Simulation summary

| formula | space group | case | functional | remark | result | observed |
|---|---|---|---|---|---|---|
| MgSn3 | I4/mmm | - | r2SCAN meta-GGA | - | field gradient Vzz (Mg) 0.07 ×10²¹ V/m²; field gradient's asymmetry (Mg) 0.00; quadrupole coupling size (Mg) 0.332 MHz; highest NQR line (Mg) 0.100 MHz | - |
| alpha-strontium metasilicate | C2/c | - | r2SCAN meta-GGA | - | elastic constant (C46) 1.3 GPa | - |
| monoclinic LiMnO2 | C2/m | - | HSE06 hybrid DFT | - | largest atomic moment 3.27 μB; magnetisation 0.00 T; lead of parallel spins over the best other order -64 meV per magnetic atom | LiMnO2 (Pmmn): ordered moment 3.69 μB (for Mn, 11 K, neutron powder diffraction) |
| KEuPO4 | Pnma | - | r2SCAN meta-GGA | - | nearest neighbours (P–O) 1.54 Å; nearest neighbours (Eu–O) 2.56 Å; nearest neighbours (K–O) 2.65 Å | - |
| TaNi2Si2 | I4/mmm | on the lattice of HfNi2Si2 | r2SCAN meta-GGA | - | density of states within about 0.2 eV of the Fermi level 0.441 states/eV per atom; Drude plasma energy (mean over directions) 3.888 eV; Drude plasma energy (in the basal plane) 3.719 eV; Drude plasma energy (along c) 4.204 eV; resistivity times mean free path, ρλ (mean over directions) 15.41 10⁻¹⁶ Ω m²; resistivity times mean free path, ρλ (in the basal plane) 15.88 10⁻¹⁶ Ω m² | - |
| HfTiFe | Imma | - | r2SCAN meta-GGA | - | elastic constant (C44) 72.6 GPa; elastic constant (C55) 41.0 GPa; elastic constant (C66) 62.6 GPa | - |
| Ni4Pt4Cu5 | I4/m | - | r2SCAN meta-GGA | - | field gradient Vzz (Ni) -2.86 ×10²¹ V/m²; field gradient's asymmetry (Ni) 0.07; quadrupole coupling size (Ni) 11.2 MHz; highest NQR line (Ni) 5.61 MHz | - |
| Cr2Hf2C3(001) slab | C2/m | 14.5 Å film | r2SCAN meta-GGA | doubtful | surface energy 1.7 J/m2 | - |
| PbB2SnO6 | R-3 | +2% uniaxial strain along [0001] | HSE06+BSE | - | binding energy of the lowest direct exciton 0.674 eV; energy of the lowest bright exciton 4.876 eV; refractive index at 589 nm with excitons 2.071 | - |
| Pb2Ge2STe3 | R3m | +3.6% biaxial strain in the (0001) plane, other dimensions held | r2SCAN meta-GGA | - | energy relative to the unstrained cell 21.60 meV/atom; mean in-plane stress, positive in tension 2.994 GPa | - |
| Hf5Ag3 | P4/mmm | - | DFT-LDA | - | density of states within about 0.2 eV of the Fermi level 0.651 states/eV per atom | - |
| Ta(110)–TaN-ended Ta2N(−12−11) interface | - | - | r²SCAN+rVV10 | - | work of separation 4.50 J/m²; work of adhesion (at most twice the metal's surface energy) 4.50 J/m²; contact angle 55.0 degrees; spacing 2.26 Å | - |
| Gd2Cu(SeO3)4 | P21/c | - | r²SCAN+U | - | magnetisation 0.54 T | - |
| Ca2Mg | I4/mmm | - | r2SCAN meta-GGA | metallic, and in good metals electrons carry most of the heat | bulk over shear modulus 1.70; longitudinal sound speed 5.00 km/s; transverse sound speed 2.87 km/s; mean sound speed 3.19 km/s; Debye temperature 289 K; minimum lattice thermal conductivity 0.55 W/(m K) | - |
| SrIr2CuGa4 | R-3m | - | r2SCAN meta-GGA | - | elastic constant (C11) 192 GPa; elastic constant (C12) 99.6 GPa; elastic constant (C13) 42.6 GPa; elastic constant (C33) 106 GPa; elastic constant (C44) 33.5 GPa; elastic constant (C14) -27.4 GPa | - |
| Ag2AsPS4 | P1 | - | r²SCAN+rVV10 | - | elastic constant (C11) 41.5 GPa; elastic constant (C12) 26.2 GPa; elastic constant (C13) 19.6 GPa; elastic constant (C22) 35.4 GPa; elastic constant (C23) 18.6 GPa; elastic constant (C33) 58.7 GPa | - |
| Sr2C3 | Fdd2 | - | r2SCAN meta-GGA | - | electron Frohlich coupling 1.84; electron polaron binding 92 meV; electron polaron mass 2.2 m_e; hole Frohlich coupling 1.66; hole polaron binding 83 meV; hole polaron mass 1.7 m_e | - |
| Cs2RbTlF6 | Fm-3m | - | r2SCAN meta-GGA | - | electrons per atom (filled shells, Cs 5p) 5.9; band centre from the valence band top (filled shells, Cs 5p) -5.27 eV; electrons per atom (filled shells, Rb 4p) 5.9; band centre from the valence band top (filled shells, Rb 4p) -6.88 eV; electrons per atom (filled shells, Tl 6s) 0.6; band centre from the valence band top (filled shells, Tl 6s) -4.17 eV | - |
| La2YInO6 | P21/c | - | r2SCAN meta-GGA | - | static permittivity 28 | - |
| AgNbTe2 | Cm | - | r²SCAN+rVV10 | - | absorption of a small sphere in water (400 to 700 nm) 9.5 μm²/μm³; absorption of a small sphere in water (700 to 1350 nm) 4.1 μm²/μm³ | - |
| calcium thioaluminate | Pnma | at 600 K | r2SCAN meta-GGA | - | frequency below which heat is carried (50%) 58 cm-1; frequency below which heat is carried (90%) 180 cm-1 | - |
| BiCuPdSe3 | P212121 | Mg on Cu's site | DD-RSH-CAM | further charges may be stable | transition level above valence band (+1/0) 1.03 eV; transition level below conduction band (+1/0) 0.00 eV | - |
| Ag2CdSnSeS3(111) slab | Cm | terminated by S over Sn, from the bulk band edges | r²SCAN+rVV10 | - | surface electron affinity 5.2 eV | - |
| Ba3Al2Ge4 | C2/m | - | r2SCAN meta-GGA | - | wavelength (dip in reflectance) 430 nm; reflectance (dip in reflectance) 40 % | - |